Simulation summary

r²SCAN + spin-orbit coupling run on Au4MnHf (P4/mmm) finished: spin part of the magnetisation = 0.46 T
PBEsol run on CrB2 (R-3m) finished: bulk modulus B0 = 300 GPa [measured: CrB2 (P6/mmm): bulk modulus 240.2 GPa (single crystal, 300 K, rectangular parallelepiped resonance)]
r²SCAN+U run on CaMnF4 (I4/mcm) finished: volume per atom = 12.7 Å^3/atom
HSE06 + spin-orbit coupling run on BaC2 (C2/c), conduction electrons finished: Seebeck coefficient S at T = 600 K and doping concentration 1e+18 cm⁻³ = -521 μV K⁻¹, Seebeck coefficient S at T = 600 K and doping concentration 1e+19 cm⁻³ = -325 μV K⁻¹, Seebeck coefficient S at T = 600 K and doping concentration 1e+20 cm⁻³ = -144 μV K⁻¹
r²SCAN+rVV10 run on rock salt-type MgO(110)/Os(0001) interface (remark: this method failed a lab check: a work of adhesion's change between two substrates) finished: ideal work of separation = 2.36 J/m², metal–substrate work of adhesion Wa (not exceeding 2σ_metal) = 2.36 J/m², wetting angle θ = 111 °
r²SCAN with HSE06 band edges run on AlCuGeS4 (I-4), Al on the Ge site (Al_Ge) (remark: further charges may be stable) finished: (0/-) CTL above the VBM = 0.65 eV, (0/-) CTL below the CBM = 2.33 eV
r2SCAN run on PtIrTi2 (P4/mmm) finished: bulk modulus B0 = 225 GPa
r²SCAN+rVV10 run on C12H11CuIN3O (P-1) finished: N 2p orbital occupancy per atom = 3.1, centroid of the occupied N 2p PDOS (E_VBM = 0) = -5.91 eV, H 1s orbital occupancy per atom = 0.6, centroid of the occupied H 1s PDOS (E_VBM = 0) = -7.20 eV, I 5p orbital occupancy per atom = 5.6, centroid of the occupied I 5p PDOS (E_VBM = 0) = -2.22 eV
r2SCAN run on YTaRu2 (P4/mmm) finished: resistivity–mean free path product along the worst axis = 22.3 ×10⁻¹⁶ Ω m²
r2SCAN run on NbTi3B4 (Pm) finished: ε1 at 633 nm = 8.3, optical dielectric constant (imaginary part, 633 nm) = 20
r2SCAN run on Au5Pt2La4 (P2/m) finished: ωp = 3.44 eV, vF,rms = 4.21 ×10⁵ m/s, ρλ = 18.7 ×10⁻¹⁶ Ω m², smallest intraband plasma frequency = 3.21 eV, plasma frequency along the direction where it is highest = 3.63 eV, resistivity–mean free path product along the best axis = 16.1 ×10⁻¹⁶ Ω m²
r²SCAN + spin-orbit coupling run on Ni7Co (P-6m2) finished: spin part of the magnetisation = 0.98 T
r2SCAN run on CoEuOS (P63mc) finished: theoretical electronic band gap = 0.00 eV
r2SCAN run on InIrMg2Ba (P4/mmm) finished: resistivity–mean free path product along the worst axis = 29.7 ×10⁻¹⁶ Ω m², transport spin polarization = 14 %
r2SCAN run on Heusler MnRh2Ge finished: imaginary part of the interband dielectric function averaged over 800–2500 nm = 17.7, mean absorption cross section per unit volume of a small sphere in water at wavelengths from 700 to 1350 nm = 7.0 μm² per μm³, mean absorption cross section per unit volume of a small sphere in water at wavelengths from 400 to 700 nm = 14.1 μm² per μm³
r²SCAN+rVV10 run on β-YF3-type YF3(001)/Al(001) interface finished: metal–substrate distance = 2.07 Å
r²SCAN + spin-orbit coupling run on CuSe2Cl (P21/c) (remark: The undoped crystal's own electrons and holes change the coefficient by 10 μV/K or more up to 10¹⁸ per cm³ at 600 K and up to 10¹⁹ at 900 K, and the second set's often at heavier doping and lower temperature too. Those values, of which some even have their sign reversed, hang on the gap, and on giving electrons and holes the same relaxation time. r2SCAN usually makes a gap too narrow) finished: Seebeck coefficient S of the undoped material at 600 K = -232 μV K⁻¹, Seebeck coefficient S of the undoped material at 900 K = -200 μV K⁻¹
r2SCAN run on PdMgSrSi2 (I-4m2) finished: ε1 at 633 nm = 3.9, optical dielectric constant (imaginary part, 633 nm) = 12
r²SCAN shifted to the HSE06 gap run on RbZn4As2P (P4/mmm) finished: refractive index for 589 nm light polarised normal to the c axis = 3.59, refractive index for 589 nm light polarised parallel to the c-axis = 3.44
r2SCAN run on In2ZnAg (R-3m) finished: In 5p orbital occupancy per atom = 2.4, band center ε_5p − EF of occupied In states = -3.55 eV
r²SCAN+rVV10 shifted to the HSE06 gap run on PbFCl-type EuIF finished: refractive index for 589 nm light polarised normal to the c axis = 2.00, refractive index for 589 nm light polarised parallel to the c-axis = 1.92
r2SCAN run on YTaO4 (P21/c) finished: temperature derivative of the valence band maximum energy at 300 K without thermal expansion = 0.49 meV/K, fixed-lattice zero-point renormalisation of the valence band edge = 314 meV, VBM renormalization at 300 K without thermal expansion = 397 meV
r2SCAN run on PbAu2Rb2 (C2/c) finished: g(EF) = 0.21 per eV per atom
HSE06 run on Zr2I3Cl3 (Amm2) finished: theoretical min. direct gap = 0.92 eV, theoretical band gap including spin-orbit coupling = 0.80 eV, theoretical smallest same-k valence-to-conduction gap with SOC = 0.91 eV
r²SCAN with HSE06 band edges run on InCuSiS4 (I-4), In-site vacancy (V_In) (remark: further charges may be stable) finished: (+/-) CTL above the VBM = 0.88 eV, (+/-) CTL below the CBM = 1.84 eV, (2-/3-) CTL above the VBM = 1.55 eV, (2-/3-) CTL below the CBM = 1.17 eV
r2SCAN run on Zn2HgTl3F9 (P-3m1) finished: Zn 3d orbital occupancy per atom = 9.9, centroid of the occupied Zn 3d PDOS (E_VBM = 0) = -3.42 eV, F 2p orbital occupancy per atom = 5.7, centroid of the occupied F 2p PDOS (E_VBM = 0) = -2.71 eV
r2SCAN run on NiCo (P4/nmm) (remark: metallic, and in good metals electrons carry most of the heat) finished: Pugh ratio (K/G) = 2.02, longitudinal wave velocity = 6.31 km s⁻¹, transverse sound velocity = 3.45 km s⁻¹, average speed of sound = 3.85 km s⁻¹, θ_Debye = 521 K, minimum phonon thermal conductivity = 1.5 W/(m K)
r²SCAN+rVV10 run on ε-InSe (P-6m2) finished: energy spacing of the two uppermost valence bands = 1.05 eV
PBEsol run on AgIr2La2 (Immm) finished: lowest zone-centre optic mode frequency (negative when imaginary) = 54.35 cm-1
r2SCAN run on Cr2Sc2C3 (C2/m) finished: first-neighbor distance r(Cr–C) = 1.87 Å, first-neighbor distance r(Sc–C) = 2.24 Å
r²SCAN+rVV10 run on NpScK2Te4 (P2/m) finished: theoretical min. direct gap = 0.65 eV
HSE06 run on ferroelectric orthorhombic ZrO2, substitutional La impurity at the Zr site (La_Zr) finished: (+/0) CTL above the VBM = 0.66 eV, (+/0) CTL below the CBM = 4.85 eV, (0/-) CTL above the VBM = 0.72 eV, (0/-) CTL below the CBM = 4.79 eV